Calculations on orthorhombic ordered CdSe₀.₆Te₀.₄ (Imm2) ((010) in-plane biaxial strain of +0.8%) with DFT-HSE06 yield a lowest optical phonon at the zone centre (negative if imaginary) of 32.39 cm⁻¹.
Calculations on orthorhombic LaYNiIr (Amm2) with DFT-r2SCAN yield an elastic constant (C44) of 28.6 GPa, an elastic constant (C55) of 41.2 GPa and an elastic constant (C66) of 29.2 GPa.
With MACE-MPA-0 (machine-learned potential), we obtain for tetragonal Sc₂NiZn (P4/mmm) an elastic constant C44 of 48.74 GPa, a Poisson's ratio (Hill average) of 0.267, a longitudinal speed of sound in a polycrystal of 5.220 km/s, a transverse speed of sound in a polycrystal of 2.942 km/s and an elastic Debye temperature of 377.0 K.
With DFT-r2SCAN, we obtain for rhombohedral LiCo₂IO₆ (R3) an energy of formation of -1.1 eV per atom.
With r2SCAN+rVV10, we obtain for cubic NaPr₃Te₄ (Pm3̄m) an energy of formation of -1.7 eV per atom.
Calculations on hexagonal molybdenum(III) iodide (P6₃/mcm) with r2SCAN+U+rVV10 shifted to the HSE06 gap yield a refractive index at long wavelengths of 2.32, an electronic permittivity of 5.39, a refractive index at 589 nm of 2.50, a birefringence at long wavelengths of 0.135, a birefringence at 589 nm of 0.173 and a Abbe number of 8.2.
Calculations on orthorhombic disodium peroxide (Immm) with HISS yield a computed band gap of 5.0 eV.
Calculations on Hf2TiN2 (R-3m) with DFT (LDA) (remark: doubtful: it includes the strain energy of another functional's geometry) yield an energy of formation of -1.7 eV per atom.
With DFT-r2SCAN, we obtain for LaRhAl4Ge2 (P4/mmm) an interband ε2 (3 eV) of 17 and an interband ε2 (5 eV) of 10.
Calculations on BiMgO(AsO4) (P-1) with r2SCAN shifted to the HSE06 gap yield a refractive index at 589 nm (at 43° from c) of 1.96, a refractive index at 589 nm (at 40° from a) of 1.98 and a refractive index at 589 nm (at 47° from b) of 2.03.
With r2SCAN+rVV10, we obtain for tetragonal Zr₂Si(101)/hexagonal ZnO(101̄0) (remark: this method failed a lab check: work of separation) a work of separation of 2.41 J/m².
Calculations on Ra2NiPuO6 (Fm-3m) with r2SCAN+U yield an electron density of states mass of 9.0 m_e, an effective density of conduction states at 300 K of 6.8e+20 per cm³, a distance to the next conduction band of its spin of 0.00 eV, a distance to the conduction bottom of the other spin of 0.74 eV, a hole mass of 3.6 m_e and a hole density of states mass of 2.0 m_e.
With DFT-r2SCAN, we obtain for tetragonal NbVNi₂ (P4/mmm) (remark: With all its spins parallel, the crystal lies 17 meV per spin above this order in r2SCAN, which is far less than in the model. So its spins don't follow the model, and none of these values can be relied on) a Curie Weiss temperature of -161 K.
With r2SCAN with HSE06 band edges, we obtain for N on O's site in Li3NbO4 (I-43m) (site 8c at 0.11 0.11 0.11) (remark: further charges may be stable) a zero phonon line (electron capture at charge 0) of 3.49 eV, a relaxation energy (electron capture at charge 0) of 1.15 eV, a mean phonon energy (electron capture at charge 0) of 64 meV, a lower bound on the Huang Rhys factor (electron capture at charge 0) of 17.9, a classical barrier to nonradiative capture (electron capture at charge 0) of 1.19 eV and an emission peak if radiative (electron capture at charge 0) of 2.34 eV.
Calculations on trigonal ZrNb₂SiC₄ (P3m1) with DFT-HSE06 yield a density of states within about 0.2 eV of the Fermi level of 0.118 states/eV per atom.
With DFT-PBEsol, we obtain for tetragonal Hf₃Si₂ (P4/mbm) a resistivity at 300 K of 31 μΩ cm.
With DFT-PBEsol, we obtain for monoclinic ordered In₀.₆Al₀.₄Sb (C2/m) a volume of 26 Å³ per atom.
Calculations on rhombohedral Na₄Y₃InO₈ (R3̄m) with DFT-r2SCAN yield an electrons per atom (filled shells, Y 4d) of 1.2, a band centre from the valence band top (filled shells, Y 4d) of -1.72 eV, an electrons per atom (filled shells, In 5s) of 0.6, a band centre from the valence band top (filled shells, In 5s) of -4.79 eV, an electrons per atom (filled shells, In 5p) of 0.7 and a band centre from the valence band top (filled shells, In 5p) of -2.27 eV.
With r2SCAN+U+rVV10, we obtain for monoclinic Tl₂Mn₂Cl₇ (C2/m) a mean electron mass of 9.20 electron masses.
Calculations on orthorhombic Ti₃GeO₈ (C222) with DFT-r2SCAN yield a highest mode slope of 5.6 cm-1/GPa, a highest mode Gruneisen parameter of 1.32, a least Gruneisen parameter of modes from 50 cm-1 of -5.4 and a bulk modulus of 196 GPa.
With DFT-r2SCAN, we obtain for Ba3Gd2O5Br2 (I4/mmm) a hole mass (in the ab plane) of 1.1 m_e.
With DFT-r2SCAN, we obtain for inverse trirutile Mn₂TeO₆ (P4₂/mnm) a largest atomic moment of 3.32 μB, a magnetisation of 0.00 T and a lead of parallel spins over the best other order of -39 meV per magnetic atom.
With DFT-r2SCAN, we obtain for La2Rh4SbAs3 (P-4m2) a nearest neighbours (Rh–As) of 2.44 Å, a nearest neighbours (Rh–Sb) of 2.56 Å and a nearest neighbours (La–As) of 3.30 Å.
Calculations on W2Se3Te (P3m1) (+3% biaxial strain in the (0001) plane) with optB88-vdW yield a lowest optical phonon at the zone centre (negative if imaginary) of 17.86 cm⁻¹.
With r2SCAN+rVV10 with HSE06 band edges, we obtain for V_H in orthorhombic C₁₀H₈CdN₆S₂ (Cmce) (16g position (0.11, 0.2, 0.06), host decomposition products as atomic reservoirs) a formation energy with Fermi level in mid gap of 1.78 eV.
With DFT-r2SCAN, we obtain for orthorhombic gallium orthotantalate (Cmmm) (at a temperature of 300 K) a lattice thermal conductivity of 15 W/(m K), an isotopically pure lattice thermal conductivity of 15 W/(m K), a lattice thermal conductivity in 100 nm grains of 9.8 W/(m K), a lattice thermal diffusivity of 5.2 mm²/s, an isochoric heat capacity of 2.84 MJ/(m³ K) and a heat capacity weighted anharmonic linewidth percent of frequency of 2.5.
With an estimate of Ce³⁺'s light (PBEsol ΔSCF and a learned potential's force constants, scaled to measurement), we obtain for Ba4Lu3HO7I2 (I4mm) an estimated energy of Ce³⁺'s 5d-4f emission of 2.16 eV.
Calculations on AgLiMnAsTe4 (I-4) with PBEsol+DMFT yield a largest lasting moment of a d shell in the paramagnet of 4.719 μB and a largest instantaneous moment of a d shell of 4.752 μB.
With DFT-r2SCAN, we obtain for cubic SrCaZnIn (F4̄3m) an elastic constant (C11) of 46.3 GPa, an elastic constant (C12) of 27.0 GPa and an elastic constant (C44) of 30.2 GPa.
Calculations on Clᵢ in orthorhombic CsAgCl₂ (Cmcm) (defect formation energy minimized over growth conditions) with r2SCAN+rVV10 with HSE06 band edges (remark: further charges may be stable) yield a formation energy with Fermi level at valence band top (charge 0) of 1.04 eV and a formation energy with Fermi level at valence band top (charge -1) of 2.77 eV.
Calculations on orthorhombic GdMn₁₂ (Imm2) with DFT-r2SCAN yield a mean Bader basin volume (Gd) of 18.2 Å³ and a mean Bader basin volume (Mn) of 15.9 Å³.
With DFT-r2SCAN, we obtain for neutral V_Cu in orthorhombic MgCuP (Pnma) (at the Cu-rich extreme) a unrelaxed formation energy of 0.10 eV.